1. trigonal Ti$_{2}$NbSiC$_{4}$ (P3m1, No. 156): DFT-HSE06 calculated band gap 0.00 eV
2. C2H4Sb4 (Cc), at 3 GPa: rVV10 calculated band gap 0.15 eV
3. Cs2HfBr5I (I4mm), +2% biaxial strain in the (110) plane, other dimensions held: DFT-HSE06 calculated band gap 3.92 eV
4. trigonal Ta$_{32}$ZnBa$_{7}$O$_{88}$ (P312, No. 149): DFT-HSE06 calculated band gap 4.86 eV
5. MgZnHgO3 (P2/m), -1% uniaxial strain along [001]: DFT-HSE06 calculated band gap 2.10 eV
6. orthorhombic Na$_{6}$K$_{3}$As$_{2}$P (Immm, No. 71): HSE03 calculated band gap 1.18 eV
7. AgZn2InO4 (I-42m), -3% uniaxial strain along [110], other dimensions held: DFT-HSE06 calculated band gap 1.19 eV
8. tetragonal HgCu$_{2}$GeTe$_{4}$ (I$\bar{4}$2m, No. 121): HSE06+D3 calculated band gap 0.49 eV
9. orthorhombic V$_{4}$O$_{9}$ (Pnma, No. 62), uniaxial strain ε = +1% along [010]: DFT (LDA) calculated band gap 0.00 eV
10. rhombohedral Ga$_{3}$AlO$_{6}$ (R3, No. 146), ε$_{biax}$ = +2% in the (0001) plane: HSE06@PBE calculated band gap 4.70 eV [observed: Al0.5Ga1.5O3 (alloy, monoclinic beta, C2/m): band gap 5.15 eV (film, XPS energy loss onset)]
11. monoclinic In$_{2}$Si$_{2}$O$_{7}$ (C2/m, No. 12): G0W0 with spin-orbit coupling calculated band gap 5.75 eV
12. orthorhombic SnCs$_{2}$As (Pbcm, No. 57): r2SCAN+rVV10 calculated band gap 0.00 eV
13. orthorhombic Bi$_{2}$Sc$_{3}$Te (Fddd, No. 70): r2SCAN+rVV10 calculated band gap 0.00 eV
14. rhombohedral GeSb$_{2}$Te$_{4}$ (R$\bar{3}$m, No. 166), ε$_{biax}$ = +4.5% in the (0001) plane: LDA (VWN) calculated band gap 0.00 eV
15. monoclinic NpLiRbBr$_{5}$ (C2/c, No. 15): r2SCAN+U calculated band gap 2.82 eV
16. Hf3Se2 (P63/mmc): r2SCAN+rVV10 calculated band gap 0.00 eV
17. wurtzite CdSe: DFT-PBEsol calculated band gap 0.53 eV [observed: band gap 1.74 eV (α, 298 K)]
18. LiSiBO4 (I-4): DFT-HSE06 calculated band gap 8.57 eV
19. K2HgTiS4 (I-4): DFT-HSE06 calculated band gap 2.01 eV
20. rhombohedral As$_{2}$SeS$_{2}$ (R$\bar{3}$m, No. 166): DFT-HSE06 calculated band gap 1.20 eV [observed: As2SeS2 (amorphous): optical gap 1.79 eV (298 K, glass; edge at 15% transmission, 0.178 cm thick (absorption about 8 cm-1), optical transmission)]
21. monoclinic In$_{8}$Ba$_{8}$O$_{19}$ (Cm, No. 8): DFT-HSE06 calculated band gap 2.51 eV
22. triclinic C$_{6}$H$_{10}$Cl$_{2}$N$_{2}$O (P$\bar{1}$, No. 2): DFT-HSE06 calculated band gap 4.58 eV
23. monoclinic MnCa$_{3}$O$_{4}$ (C2/m, No. 12): DFT-HSE06 calculated band gap 4.43 eV
24. tetragonal Ga$_{16}$Co$_{3}$Zr$_{4}$ (P4/mmm, No. 123): DFT-r2SCAN calculated band gap 0.00 eV